Simulation summary

formula, symmetry, system, method, remark, result, measured
In4P3As, R3m, -, PET-OMAD-S (machine-learned potential), without LO-TO splitting, highest zone-center phonon 324 cm⁻¹, -
Sr3PdGa5, P-62m, pH: 7, "a Pourbaix diagram (r2SCAN, with tabulated energies of ions and oxides)", -, "driving force to decompose in water at pH 7 and 0 V 2.04 eV per atom; share of its atoms other than O and H that dissolve or leave as gas at pH 7 and 0 V 33 %; volume of the solids with oxygen that it turns into at pH 7 and 0 V, over its own 0.5", -
CoFeF6, P2_1/c, transition: Curie, "r2SCAN+U fit to orders, Monte Carlo", -, Curie temperature by the fit to orders 415 K, -
TlSrPOS3, Pnma, -, r2SCAN meta-GGA, -, calculated least direct gap 3.15 eV, -
InGaN2, P-4m2, +1% biaxial strain in the (110) plane, GGA-PBEsol, -, bulk modulus 153 GPa, -
rock-salt NbC, Fm-3m, -, r2SCAN meta-GGA, -, volume 11.3 Å³ per atom, volume 11.16 Å³/atom (diffraction)
KScO2, R-3m, -, DFT-LDA, -, calculated smallest direct gap 4.034 eV, -
YAu, Pm-3m, same cell size and shape as YCu, r2SCAN meta-GGA, -, density of states within about 0.2 eV of the Fermi level 0.503 states/eV per atom; mean Fermi velocity 7.105 10⁵ m/s, -
NaSr4N2I3, P-6m2, -, r2SCAN meta-GGA, -, density 4.63 g/cm³; cohesive energy 3.47 eV/atom, -
HfWMoC2, R3m, -, r2SCAN meta-GGA, -, volume 12.6 Å³ per atom, -
K2Na3(CN2)2(N3), P1, -, r2SCAN meta-GGA, without LO-TO splitting, highest zone-center phonon 2167 cm⁻¹, -
Be3ZnPo4, I-42m, -, HSE06 hybrid DFT, -, calculated least direct gap 1.85 eV, -
CaNd3ON3, P4/mmm, -, HSE06 hybrid DFT, 4f levels left out, calculated least direct gap 0.75 eV, -
zinc-blende cadmium(II) selenide, -, under biaxial strain of +2.4% in the (111) plane, PBEsol+D3(BJ), -, hole mass (harmonic mean over directions) 0.227 m_e, unstrained CdSe (P63mc): hole mass 0.6 m_e
TaWTi2, F-43m, -, GGA-PBEsol, -, lowest optical phonon at the zone centre (negative if imaginary) 114.9 cm⁻¹, -
Sc3P, Pnma, "wavelength: 633, thickness: 10", r2SCAN meta-GGA, -, chroma C* 9; share of sunlight that a flat surface absorbs 50 %; transmittance of daylight through a film 10 nm thick 38 %; width of the hyperbolic range of photon energy 0.00 eV; contrast of the reflectance between polarisations at 633 nm 13 points, -
Li5Zn2P3, Imm2, -, LAK, -, density 2.88 g/cm³; energy above competing phases 25 meV/atom, -
CaSnTe2, P4/mmm, "gap: own, wavelength: 589, thickness: 500", r2SCAN+rVV10, -, calculated height of the onset of absorption above the band gap 0.14 eV; calculated Kane energy of the transition across the least direct gap 1.75 eV; spread of the onset of absorption between polarisations 0.03 eV; absorption coefficient at 589 nm 76.13 per μm; limiting solar efficiency of a film 500 nm thick 8.4 %; refractive index at 589 nm 2.41, -
InGaP2, P3m1, "neutral antisite phosphorus on the indium sublattice, supercell size: 36 atoms", r2SCAN+D4, -, calculated widest gap near the Fermi level 0.401 eV; calculated gap between filled and empty levels 0.255 eV, "undoped Ga0.5In0.5P (alloy, F-43m): band gap 1.98 eV"
Li2Mn3O7, C2/m, -, PBE+U, -, density 3.92 g/cm³, -
2H-stannic sulfide, P-3m1, -, PBE+D3(BJ), without LO-TO splitting, highest zone-center phonon 333 cm⁻¹, "highest zone-centre phonon 339 cm⁻¹ (single crystal, room-temperature far-infrared reflectivity)"
La2PdSe4, P21/c, -, r2SCAN+rVV10, -, density 6.61 g/cm³; energy above competing phases 14 meV/atom; cohesive energy 5.16 eV/atom, -
CoVF8, P21, -, r2SCAN+U, -, formation energy -2.52 eV per atom, -
calcium metaantimonate, P6_3/mcm, -, GW (G0W0 from r2SCAN), -, calculated band gap 5.41 eV, "CaSb2O6 (P-31m): band gap 5.0 eV (powder, optical)"
FeSbO3, C2/c, -, r2SCAN meta-GGA, -, largest atomic moment 3.50 μB; magnetisation 0.00 T; lead of parallel spins over the best other order -350 meV per magnetic atom, -
Ca3AsP, R-3, -, r2SCAN+rVV10, -, density 2.53 g/cm³; cohesive energy 3.96 eV/atom, -
Hg2UO4, P2/m, -, r2SCAN+rVV10, -, calculated band gap 1.85 eV, -
Ca2HfZrSb2, P-4m2, -, r2SCAN meta-GGA, -, density 6.20 g/cm³; energy above competing phases 50 meV/atom; cohesive energy 4.41 eV/atom; states at Fermi level 0.28 per eV per atom, -
SrMn2P2, P-3m1, -, r2SCAN+rVV10, -, density 4.13 g/cm³; cohesive energy 4.17 eV/atom, -
RbTlLuF5, C222_1, -, GGA-PBE, -, formation energy -3.15 eV per atom, -
rhombohedral bismuth iron oxide, -, -, r2SCAN+U, -, volume 12.5 Å³ per atom, volume 12.48 Å³/atom (diffraction)
YS2F, Cmmm, -, r2SCAN+rVV10, -, density 3.06 g/cm³; energy above competing phases 417 meV/atom; cohesive energy 4.98 eV/atom, -